We ran r2SCAN+rVV10 on Ba4PdTe3 (space group Im-3m) (remark: without LO-TO splitting) and found that its highest phonon wavenumber at q = 0 (without LO–TO splitting) is 118 cm-1.

We ran PET-OMat-S (machine-learned potential) on VNb2C (space group P6_3/mmc, hexagonal) (remark: not the ground state) and found that its cell volume per atom is 14.5 Å³/atom.

When a sheet of MoSTe (space group R3m, rhombohedral) (1 layer) is calculated with r2SCAN+D3(BJ), the cleavage energy is 0.55 J/m^2.

When BiPO4 (P21/m) is measured, the density is 6.323 g/cm³. When BiPO4 (space group I41/amd) is calculated with r2SCAN meta-GGA, the density is 6.43 g/cc, the formation energy with respect to competing phases is 31 meV atom⁻¹ and the cohesive energy per atom is 4.90 eV/atom.

In experiments on NaSbTe2 (alloy, Fm-3m), the band gap is 0.47 eV. When NaSbTe2 (space group P63mc) is calculated with DD-r2SCANH with spin-orbit coupling, the theoretical bandgap energy is 0.98 eV.

We ran r2SCAN meta-GGA on silver subfluoride (Ag2F) (space group P-3m1, trigonal) and found that its softest optical mode frequency at q = 0 (negative if unstable) is 79.42 cm-1.

When WSiC2 (space group R3m, rhombohedral) is calculated with MACE-MPA-0 (machine-learned potential), the E_form is 0.19 eV/atom.

We ran r2SCAN meta-GGA on marcasite-type RuP2 (space group Pnnm) and found that its net magnetic moment μ is 0.00 μ_B/atom.

When Ru2ZnSn (space group P4/mmm, tetragonal) is calculated with r2SCAN meta-GGA, the density of electronic states g(E) within roughly 0.4 eV on either side of the Fermi level is 0.954 states/eV per atom.

When Ra3Ba2Ge3 (space group I4cm, tetragonal) is calculated with r2SCAN meta-GGA, the theoretical bandgap energy is 0.00 eV.

We ran r2SCAN meta-GGA on Ta2WRu (space group Fm-3m, cubic) and found that its cell volume per atom is 16.2 Å³/atom.

When spinel Co2GeO4 is calculated with r2SCAN+U+rVV10, the density is 5.88 g/cc and the formation energy with respect to competing phases is -15 meV atom⁻¹.

When cubic perovskite RbZnF3 is calculated with GGA-PBEsol (remark: doubtful), the harmonic average of the effective mass of holes over crystal directions is 1.094 m_e.

We ran r2SCAN+rVV10 with independent particles and HSE06's gap, at long wavelengths on La2(N2)(CN2) (space group R-3m) and found that its static birefringence Δn (IPA) is 0.093 and its long-wavelength refractive index (IPA) is 2.39.

We ran r2SCAN meta-GGA on ScInN2 (space group P4/mmm, tetragonal) (+3.6% shear strain between [001] and [110]) and found that its theoretical bandgap energy is 0.96 eV.

When LaCu3Se3 (space group P-31m, trigonal) is calculated with HSE06 hybrid DFT, the theoretical Eg^dir is 2.13 eV, the density is 6.24 g/cc and the formation energy with respect to competing phases is -8 meV atom⁻¹.

We ran r2SCAN+U on KFe2SbO5 (space group R3, rhombohedral) (remark: the magnetic order is undecided) and found that its maximum local magnetic moment is 4.01 μB and its magnetic polarization J is 0.42 T.

We ran PET-MAD-S 1.6 (machine-learned potential) on InAlPAs (space group P3m1, trigonal) (+2.4% biaxial strain in the (0001) plane) and found that its cell volume per atom is 25.2 Å³/atom.

We ran r2SCAN+rVV10 on alpha-ZnCl2 and found that its net magnetic moment μ is 0.00 μ_B/atom.

When TiTaAg2 (space group P-6m2, hexagonal) is calculated with PET-OMAD-S (machine-learned potential), the E_form is 0.18 eV/atom.

When CoBeAs (space group Pnma, orthorhombic) is calculated with a learned potential, on a structure that the potential relaxed and DFT didn't, the V_MLIP (MLIP-relaxed geometry, not DFT-relaxed) is 12.19 Å³/atom, the E_f (MLIP energy and geometry, not DFT-relaxed) is -0.202 eV/atom and the machine-learned force field energy above the hull of competing phases (MLFF-optimised geometry, not optimised by DFT) is 123 meV atom⁻¹.

We ran r2SCAN meta-GGA on Nb2VO4 (space group P-3m1, trigonal) and found that its density is 6.26 g/cc, its formation energy with respect to competing phases is 232 meV atom⁻¹ and its cohesive energy per atom is 6.40 eV/atom.

When Ti2AlC MAX phase (space group P63/mmc) (+1% biaxial strain in the (0001) plane) is calculated with GGA-PBEsol, the cell volume per atom is 13.8 Å³/atom.

When Cs2Zn3SnAs4 (space group P4_2/mcm, tetragonal) is calculated with r2SCAN+rVV10, the density is 5.49 g/cc, the formation energy with respect to competing phases is 8 meV atom⁻¹ and the cohesive energy per atom is 2.69 eV/atom.